Calculated properties

formula & space group & system & theory & remark & result & observed \\
\hline
RuP$_3$O$_9$ & P2$_1$/c, #14 & - & r2SCAN meta-GGA & - & energy above the convex hull 12 meV/atom; E$_{coh}$ 5.23 eV atom⁻¹; calculated density 2.86 g/cc & - \\
LiCd2GaO4 & I-4 & - & HSE06 hybrid DFT & - & calculated VBM–CBM gap 2.5 eV & - \\
CeRhSi3 & I4mm & (101) surface, ending in Si over Si and Rh and, on the other side, ending in Ce over Si & r2SCAN meta-GGA & - & average surface energy 1.52 J/m^2; average of the principal surface stresses (mean of both faces, tension positive) 1.2 N/m & - \\
Zn$_8$Se$_7$S & F$\bar{4}$3m, #216 & - & r2SCAN meta-GGA & - & phonon free energy at 50 K 29 meV/atom; phonon free energy at 100 K 25 meV/atom; phonon free energy at 200 K 4 meV/atom; phonon free energy at 298 K -27 meV/atom; phonon free energy at 600 K -167 meV/atom; phonon free energy at 1000 K -411 meV/atom & - \\
CdMoN2 & P63mc & -1% uniaxial strain along [0001] & DFT (PBEsol) & - & mean atomic volume 12 A^3/atom & - \\
Cs2TlTiCl6 & P-1 & - & r²SCAN+U+rVV10 & - & occupied Ti 3d band center relative to the valence band maximum -2.53 eV; occupation n_3p per Cl atom 5.6; occupied Cl 3p band center relative to the valence band maximum -2.98 eV & - \\
HfZr$_3$S$_8$ & C2/m, #12 & - & HSE06@PBE & - & calculated direct gap E$_g$,dir 1.954 eV & - \\
Sr$_2$IrAgC & P4/mmm, #123 & - & r²SCAN+SOC & - & density of states N(E) averaged over approximately E$_F$ ± 0.2 eV 0.327 states/eV per atom & - \\
Tb2Au2In & P4/mbm & - & r2SCAN meta-GGA & - & interband imaginary permittivity ε″ at 3 eV 13; interband imaginary permittivity ε″ at 5 eV 5.5 & - \\
AlTi$_2$V$_2$N$_3$ & P6$_3$/mmc, #194 & - & r2SCAN meta-GGA & metallic, and in good metals electrons carry most of the heat & ratio of bulk modulus to shear modulus 1.38; longitudinal sound velocity 8.98 km s⁻¹; transverse wave speed c$_T$ 5.45 km s⁻¹; average acoustic velocity 6.03 km s⁻¹; Debye temp. 813 K; glass limit of κ$_{lat}$ 2.3 W/m-K & - \\
Ba$_2$Ta$_5$O$_9$ & P4/mmm, #123 & - & r2SCAN meta-GGA & - & Ba 5d partial density of states at the Fermi level per eV per Ba atom 0.024; Ta 5d partial density of states at the Fermi level per eV per Ta atom 0.34; O 2p partial density of states at the Fermi level per eV per O atom 0.025 & - \\
Ti$_2$Ni$_9$As & P4/mmm, #123 & - & r2SCAN meta-GGA & - & interband imaginary permittivity ε″ at 3 eV 20; interband imaginary permittivity ε″ at 5 eV 7.4 & - \\
Ca2Mg6Y & P6/mmm & - & r²SCAN+SOC & doubtful: it includes the strain energy of another functional's geometry & formation enthalpy 0.0 eV atom⁻¹ & - \\
Li$_2$TlAsBr$_6$ & R$\bar{3}$, #148 & - & r²SCAN+rVV10 shifted to the HSE06 gap & - & index of refraction at 589 nm for light polarized perpendicular to the c-axis 2.31; refractive index n in the crystallographic c direction at λ = 589 nm 2.36 & - \\
ilmenite-type MnNiO$_3$ & R$\bar{3}$, #148 & - & DFT (PBEsol) & - & calculated VBM–CBM gap 0.8 eV & MnNiO3 (rhombohedral, R-3): band gap = 2.2 eV (nanostructure, UV-visible absorption) \\
KCu$_4$S$_3$ & P4/mmm, #123 & - & r2SCAN meta-GGA & - & dimensionless electron–phonon coupling (EPC) strength λ 0.27; Σλ_ν/λ for the three lowest phonon branches (ν = 1–3) 36 %; T$_c$ 0.00 K; superconducting critical temperature T$_c$ (anisotropic calculation) 0.00 K; electronic specific heat coefficient γ including electron-phonon enhancement 10 mJ/(K² mol of formula units); N(E$_F$) for both spins 0.42 per eV per atom & - \\